Crystal; Space group; Case; Theory; Remark; Result; experimental value
tetragonal AgBaIn5; P4/mmm; -; r²SCAN; -; heat of formation -0.24 eV per atom; -
tetragonal Hf5W; P4/mmm; -; HISS; -; wavenumber of the lowest-lying optical phonon at the Brillouin zone centre (negative if imaginary) 63.32 cm⁻¹; -
24R-silicon carbide; -; Li in an interstitial position (Li_i); HSE; -; "transition level ε(+/0) measured from the VBM 2.54 eV; transition level ε(+/0) measured down from the CBM 0.07 eV"; -
MgW0.35Mo0.65O4; P2/c; random substitutional alloy; HSE; -; "energy gap Eg from the VBM to the CB valley at k ≈ (0, 0.34, 0) 4.18 eV; energy gap Eg from the VBM to the CB valley at k ≈ (0.26, 0.36, −0.25) 4.36 eV; energy gap Eg from the VBM to the CB valley at k ≈ (0.5, 0.44, 0) 4.36 eV; energy gap Eg from the VBM to the CB valley at k ≈ (0.4, 0.29, 0.11) 4.38 eV; bandgap to the zone-center conduction band edge 4.45 eV"; -
tetragonal Al2MnNi; P4/mmm; -; r²SCAN; -; "shear modulus of elasticity 77 GPa; modulus of elasticity in tension 187 GPa"; -
orthorhombic sodium cuprate(III); Pnnm; -; r2SCAN+U; -; total magnetic moment per atom 0.00 Bohr magnetons per atom; -
triclinic Ba2O9P2Te; P-1; Te-on-Ba antisite defect (Te_Ba), Wyckoff position 2i (0.37, 0.81, 0.42); r2SCAN with HSE06 band edges; -; "zero-phonon energy for electron capture at a centre of charge +2 2.62 eV; classical barrier for nonradiative electron capture in the +2 charge state 0.02 eV"; -
Mn2S3; R-3; -; r²SCAN; -; electronic density of states at the Fermi level N(EF) 0.29 per eV per atom; -
Ba3Ge2N2; P21/m; -; r2SCAN with spin–orbit coupling; The undoped crystal's own electrons and holes change the coefficient by 10 μV/K or more up to 10²¹ per cm³ at 300 K, up to 10²¹ at 600 K and up to 10²¹ at 900 K, and the second set's often at heavier doping and lower temperature too. Those values, of which some even have their sign reversed, hang on the overlap, and on giving electrons and holes the same relaxation time. r2SCAN can close a real gap. HSE06 gives these bands no gap; "intrinsic σ/τ along the most conductive axis at 300 K 230 ×10¹⁸ per Ω m s; intrinsic σ/τ along the most conductive axis at 600 K 220 ×10¹⁸ per Ω m s; intrinsic σ/τ along the most conductive axis at 900 K 220 ×10¹⁸ per Ω m s; electrical conductivity divided by relaxation time (undoped, second-best conducting axis, 300 K) 8.2 ×10¹⁸ per Ω m s; electrical conductivity divided by relaxation time (undoped, second-best conducting axis, 600 K) 8.1 ×10¹⁸ per Ω m s; electrical conductivity divided by relaxation time (undoped, second-best conducting axis, 900 K) 8.0 ×10¹⁸ per Ω m s"; -
FrNp3O9; P2/m; -; r²SCAN; -; "E_above_hull 7 meV/atom; density 7.69 g/cm3; formation energy with SOC -3.058 eV per atom"; -
tetragonal B3Cr5; I4/mcm; -; B3LYP; -; cell volume per atom 9.5 Å³ per atom; volume 9.18 Å³/atom (diffraction)
wurtsalt N2ZnZr; -; under biaxial strain of -1.5% in the (0001) plane; GGA-PBEsol; -; "energy difference ΔE with respect to the unstrained lattice 8.237 meV/atom; average in-plane stress (tensile positive) -6.994 GPa"; -
monoclinic Cr2PdSe12Ta4; C2/m; -; r2SCAN+rVV10; -; mean energy of the filled selenium 4p states measured from the Fermi level -3.42 eV; -
Y5Si2Sb2; Cmce; 121Sb Mössbauer spectrum; r2SCAN+rVV10; -; "Sb Mössbauer isomer shift with respect to InSb 1.48 mm/s; eQV_zz(Sb) 1.37 mm/s; main component Vzz of the EFG tensor at Sb -3.12 ×10²¹ V/m²; η of the EFG at Sb 0.85"; -
Hf2Co3Ga; P63/mmc; -; r²SCAN; -; electronic density of states at the Fermi level N(EF) 0.41 per eV per atom; -
A15 vanadium-gallium; Pm-3n; under biaxial strain of -1.5% in the (001) plane; HSE; -; wavenumber of the lowest-lying optical phonon at the Brillouin zone centre (negative if imaginary) 54.57 cm⁻¹; -